orthorhombic C3H8CoN2O6 [P2_12_12_1] | r²SCAN+U+rVV10 | largest spin moment within a sphere 2.62 μB | mean spin splitting in the top 1 eV of filled states 0.012 eV | mean spin splitting in the bottom 1 eV of empty states 0.003 eV | best other order less best altermagnet 1.0 meV per magnetic atom
Sr2MnZn2As2O2 [I4/mmm] | r²SCAN | largest spin moment within a sphere 3.92 μB
orthorhombic intermetallic Gd3In5 [Cmcm] | r²SCAN | largest spin moment within a sphere 7.28 μB | best other order less best altermagnet -13 meV per magnetic atom
NaHgMnCl5 [C2/c] | r²SCAN+U+rVV10 | largest spin moment within a sphere 4.31 μB
orthorhombic cerium nickel sulfide (Ce3NiS6) [Cmc2_1] | r²SCAN | largest spin moment within a sphere 1.39 μB | best other order less best altermagnet -3.9 meV per magnetic atom
rhombohedral intermetallic LaMnPt2 [R-3m] | r²SCAN | largest spin moment within a sphere 4.01 μB
hexagonal intermetallic Sc3Zn [P6_3/mmc] | r²SCAN | largest spin moment within a sphere 0.30 μB
monoclinic C12H12MnN10O2S2 [P2_1/c] | r²SCAN+rVV10 | largest spin moment within a sphere 4.20 μB | mean spin splitting in the top 1 eV of filled states 0.000 eV | mean spin splitting in the bottom 1 eV of empty states 0.00 eV | best other order less best altermagnet 0.0 meV per magnetic atom
tetragonal intermetallic W4FeIr5 [P4/mmm] | r²SCAN | largest spin moment within a sphere 3.25 μB
C4H20MnN4Te2 [C2/c] | r²SCAN+rVV10 | largest spin moment within a sphere 4.23 μB | mean spin splitting in the top 1 eV of filled states 0.016 eV | mean spin splitting in the bottom 1 eV of empty states 0.017 eV | best other order less best altermagnet -0.1 meV per magnetic atom
tetragonal ThCmO4 [I4_1/amd] | r²SCAN | largest spin moment within a sphere 5.86 μB
orthorhombic intermetallic Hf2Co2Sn [Cmmm] | r²SCAN | largest spin moment within a sphere 0.96 μB
monoclinic palladium iridium oxide (PdIrO4) [P2/m] | r²SCAN | largest spin moment within a sphere 0.42 μB
monoclinic potassium silver yttrium bromide (KAgYBr6) [C2] | r²SCAN+rVV10 | largest spin moment within a sphere 0.32 μB
triclinic MnSnO(PO4) [P-1] | r²SCAN+U | largest spin moment within a sphere 4.21 μB
tetragonal strontium lanthanum iron silicide (SrLa2Fe6Si6) [I4/mmm] | r²SCAN | largest spin moment within a sphere 2.44 μB
rhombohedral BaFe3(CO3)4 [R3] | r²SCAN+U | largest spin moment within a sphere 3.47 μB
monoclinic cesium manganese molybdenum oxide (CsMnMo2O8) [C2/m] | r²SCAN+U | largest spin moment within a sphere 3.33 μB
CuMnNbS4 [Imma] | r²SCAN | largest spin moment within a sphere 3.95 μB | mean spin splitting in the top 1 eV of filled states 0.110 eV | mean spin splitting in the bottom 1 eV of empty states 0.096 eV | largest spin polarisation of a current 33 % | best other order less best altermagnet 9.1 meV per magnetic atom
tetragonal lithium thallium nickel fluoride (LiTlNiF6) [P4_2nm] | r²SCAN+U | largest spin moment within a sphere 1.75 μB | best other order less best altermagnet -0.9 meV per magnetic atom
monoclinic sodium strontium uranium sulfide (Na3Sr2US6) [C2/m] | r²SCAN+rVV10 | largest spin moment within a sphere 1.20 μB
Cr2RhPt9 [P4/mmm] | r²SCAN | largest spin moment within a sphere 3.17 μB
triclinic strontium vanadium oxide (SrVO3) [P-1] | r²SCAN+U | largest spin moment within a sphere 0.68 μB
olivine FePO4 [Pnma] | r²SCAN+U | largest spin moment within a sphere 3.97 μB | best other order less best altermagnet -2.6 meV per magnetic atom [experiment: ordered moment = 4.15 μB (for Fe, at 2 K, by neutron diffraction, on a powder)]
triclinic intermetallic V6WCr2 [P-1] | r²SCAN | largest spin moment within a sphere 1.66 μB
monoclinic copper manganese ruthenium oxide (CuMnRuO6) [C2/c] | r²SCAN+U | largest spin moment within a sphere 2.50 μB | best other order less best altermagnet -26 meV per magnetic atom
orthorhombic CuSO4 [Pban] | r²SCAN+U+rVV10 | largest spin moment within a sphere 0.72 μB [experiment: CuSO4 (Pnma): ordered moment = 1 μB (powder, for Cu, neutron diffraction)]
tetragonal intermetallic Mn4Ni4Pt5 [I4/m] | r²SCAN | largest spin moment within a sphere 3.88 μB | best other order less best altermagnet -39 meV per magnetic atom
orthorhombic intermetallic Zr2TiZn2 [Cmmm] | r²SCAN | largest spin moment within a sphere 1.20 μB
monoclinic Cu2NiAsO6 [C2/c] | r²SCAN+U | largest spin moment within a sphere 1.02 μB | best other order less best altermagnet -20 meV per magnetic atom
hexagonal strontium cobalt nitride (Sr3CoN3) [P6_3/m] | r²SCAN | largest spin moment within a sphere 2.19 μB
rhombohedral intermetallic SrCoNi2 [R-3m] | r²SCAN | largest spin moment within a sphere 1.95 μB